DFT results

* TiAuAl (space group I4mm), (110) surface, 6.2 Å film: PBEsol+DMFT electronic heat capacity coefficient γ 9.768 mJ/(mol K²)
* rhombohedral EuNpO$_4$ (space group R$\bar{3}$m): r2SCAN+U energy above hull 0.0 meV/atom, states at Fermi level 0.21 per eV per atom, unenhanced Sommerfeld coefficient 3.00 mJ/(mol K²), density 9.56 g/cm³, states at Fermi level with spin-orbit coupling 0.26 per eV per atom
* Co2Te (space group Cmcm): PBEsol+DMFT electronic heat capacity coefficient γ 29.892 mJ/(mol K²)
* tetragonal Ti$_3$NbPd$_2$ (space group P4/mmm): DFT-r2SCAN energy above hull 54 meV/atom, cohesive energy 5.14 eV/atom, states at Fermi level 1.16 per eV per atom, unenhanced Sommerfeld coefficient 16.38 mJ/(mol K²), density 7.70 g/cm³
* tetragonal Sc$_2$CoRu$_5$B$_2$ (space group P4/mbm): DFT-r2SCAN energy above hull 17 meV/atom, cohesive energy 6.14 eV/atom, states at Fermi level 0.70 per eV per atom, unenhanced Sommerfeld coefficient 16.4 mJ/(mol K²), density 8.73 g/cm³
* rhombohedral Rb$_3$K$_3$HgF$_8$ (space group R$\bar{3}$m): DFT-r2SCAN isochoric heat capacity (50 K) 126 J/(mol K), isochoric heat capacity (100 K) 249 J/(mol K), isochoric heat capacity (200 K) 333 J/(mol K), isochoric heat capacity (298 K) 354 J/(mol K), isochoric heat capacity (600 K) 369 J/(mol K), isochoric heat capacity (1000 K) 372 J/(mol K)
* cubic TiCoIrIn (space group F$\bar{4}$3m): DFT-r2SCAN energy above hull 3 meV/atom, cohesive energy 5.24 eV/atom, states at Fermi level 0.34 per eV per atom, unenhanced Sommerfeld coefficient 3.20 mJ/(mol K²), density 11.38 g/cm³, formation energy with spin-orbit coupling -0.497 eV/atom
* orthorhombic Ni$_4$Al (space group Imma): DFT-r2SCAN energy above hull 83 meV/atom, cohesive energy 4.70 eV/atom, states at Fermi level 0.62 per eV per atom, unenhanced Sommerfeld coefficient 7.30 mJ/(mol K²), density 7.89 g/cm³
* cubic In$_{24}$Sn$_5$ (space group I$\bar{4}$3m): DFT-r2SCAN cohesive energy 2.50 eV/atom, states at Fermi level 0.47 per eV per atom, unenhanced Sommerfeld coefficient 32.2 mJ/(mol K²), density 7.12 g/cm³, formation energy with spin-orbit coupling 0.049 eV/atom
* Pd9AgBi2 (space group P4/mmm): DFT-r2SCAN energy above hull 8 meV/atom, cohesive energy 3.88 eV/atom, states at Fermi level 0.54 per eV per atom, unenhanced Sommerfeld coefficient 15.4 mJ/(mol K²), density 12.36 g/cm³, formation energy with spin-orbit coupling -0.146 eV/atom
* monoclinic CoNi$_2$Cu$_3$ (space group Pm): PBEsol+DMFT electronic heat capacity coefficient γ 73.62 mJ/(mol K²)
* tetragonal SrCo$_4$P$_3$ (space group P4/mmm): PBEsol+DMFT electronic heat capacity coefficient γ 9.760 mJ/(mol K²)
* hexagonal Os$_2$B$_3$ (space group P6$_3$/mmc): DFT-r2SCAN entropy at 298.15 K 77.40 J/(mol K)
* tetragonal ScHf$_4$Fe$_5$ (space group P4/mmm), in the unit cell of ScTa$_4$Fe$_5$: PBEsol+DMFT electronic heat capacity coefficient γ 7.39 mJ/(mol K²)
* Sc2Fe3Ir (space group R-3m): r2SCAN, quasi-harmonic to first order, at constant pressure, with the electrons' part, if any heat capacity at constant pressure at 300 K by r2SCAN 141.6 J/(mol K)
* Ti3MnCu2Al3 (space group P-62m): DFT-r2SCAN energy above hull 122 meV/atom, cohesive energy 4.25 eV/atom, states at Fermi level 0.64 per eV per atom, unenhanced Sommerfeld coefficient 13.68 mJ/(mol K²), density 5.17 g/cm³
* tetragonal Hf$_4$NiPd (space group P4/mcc): DFT-r2SCAN energy above hull 35 meV/atom, cohesive energy 6.09 eV/atom, states at Fermi level 0.65 per eV per atom, unenhanced Sommerfeld coefficient 9.12 mJ/(mol K²), density 13.05 g/cm³, formation energy with spin-orbit coupling -0.394 eV/atom
* rhombohedral CaCr$_4$S$_8$ (space group R$\bar{3}$m): DFT-r2SCAN energy above hull 61 meV/atom, cohesive energy 4.17 eV/atom, states at Fermi level 0.45 per eV per atom, unenhanced Sommerfeld coefficient 13.9 mJ/(mol K²), density 3.12 g/cm³
* orthorhombic Ru$_2$NiPt$_8$Au (space group Pmm2), superlattice period 1 + 1: PBEsol+DMFT electronic heat capacity coefficient γ 60.92 mJ/(mol K²)
* orthorhombic Nb$_2$CN (space group Imm2): PBEsol+DMFT electronic heat capacity coefficient γ 5.544 mJ/(mol K²)
* tetragonal TaV (space group P4/nmm), superlattice period 2 + 2: PBEsol+DMFT electronic heat capacity coefficient γ 9.702 mJ/(mol K²)
* gamma0-lithium zinc silicate (Li2ZnSiO4): DFT-r2SCAN vibrational entropy (50 K) 5.6 J/(mol K), vibrational entropy (100 K) 24.0 J/(mol K), vibrational entropy (200 K) 72.8 J/(mol K), vibrational entropy (298 K) 120.8 J/(mol K), vibrational entropy (600 K) 232.0 J/(mol K), vibrational entropy (1000 K) 326.4 J/(mol K)
* Ti2NbIn (space group Fm-3m), (110) surface, 4.6 Å film: PBEsol+DMFT electronic heat capacity coefficient γ 10.316 mJ/(mol K²)
* monoclinic Ga$_2$TiO$_5$ (space group C2/c): DFT-r2SCAN isochoric heat capacity (50 K) 17.6 J/(mol K), isochoric heat capacity (100 K) 54.4 J/(mol K), isochoric heat capacity (200 K) 115.2 J/(mol K), isochoric heat capacity (298 K) 148.8 J/(mol K), isochoric heat capacity (600 K) 184.0 J/(mol K), isochoric heat capacity (1000 K) 193.6 J/(mol K)
* orthorhombic Er$_3$Fe$_4$Ge$_4$ (space group Immm): DFT-r2SCAN energy above hull 32 meV/atom, states at Fermi level 0.54 per eV per atom, unenhanced Sommerfeld coefficient 14.0 mJ/(mol K²), density 8.89 g/cm³, net moment without 4f moments 0.00 μB per formula unit
* monoclinic KNd$_2$NbO$_6$ (space group C2/m): DFT-r2SCAN vibrational entropy (50 K) 15 J/(mol K), vibrational entropy (100 K) 60 J/(mol K), vibrational entropy (200 K) 150 J/(mol K), vibrational entropy (298 K) 224 J/(mol K), vibrational entropy (600 K) 378 J/(mol K), vibrational entropy (1000 K) 500 J/(mol K)
* trigonal Mg$_6$RhPd$_2$ (space group P$\bar{3}$m1): DFT-r2SCAN energy above hull 51 meV/atom, cohesive energy 3.10 eV/atom, states at Fermi level 0.41 per eV per atom, unenhanced Sommerfeld coefficient 8.64 mJ/(mol K²), density 4.98 g/cm³
* trigonal CoTe$_2$ (cobalt ditelluride) (space group P$\bar{3}$m1): r2SCAN+rVV10 vibrational entropy (50 K) 15.0 J/(mol K), vibrational entropy (100 K) 42.9 J/(mol K), vibrational entropy (200 K) 85.2 J/(mol K), vibrational entropy (298 K) 113.1 J/(mol K), vibrational entropy (600 K) 164.1 J/(mol K), vibrational entropy (1000 K) 202.2 J/(mol K) [experiment: CoTe2 (Pnnm): standard entropy 114.5 J/(mol K) (298.15 K, adiabatic-shield calorimetry from 5 K)]
* hexagonal U$_3$Ru$_4$Al$_{12}$ (space group P6$_3$/mmc): DFT-r2SCAN energy above hull 8 meV/atom, cohesive energy 5.02 eV/atom, states at Fermi level 0.47 per eV per atom, unenhanced Sommerfeld coefficient 21.1 mJ/(mol K²), density 7.54 g/cm³, formation energy with spin-orbit coupling -0.574 eV/atom
* tetragonal MgRhAg$_2$ (space group P4/mmm): DFT-r2SCAN energy above hull 97 meV/atom, cohesive energy 3.36 eV/atom, states at Fermi level 0.45 per eV per atom, unenhanced Sommerfeld coefficient 4.24 mJ/(mol K²), density 8.83 g/cm³
* hexagonal Ti$_4$ZnSiN$_2$ (space group P$\bar{6}$m2): DFT-r2SCAN energy above hull 78 meV/atom, cohesive energy 5.53 eV/atom, states at Fermi level 0.53 per eV per atom, unenhanced Sommerfeld coefficient 10.08 mJ/(mol K²), density 5.14 g/cm³
* hexagonal Ba$_3$SiO (space group P6$_3$/m): a learned potential, harmonic, on a structure that the potential relaxed and DFT didn't ratio of the lowest phonon gap's upper edge to its lower (1 if there is no gap) by a learned potential 1.11, zero-point energy by a learned potential 25.3 meV per atom, vibrational entropy at 298 K by a learned potential 205.5 J/(mol K)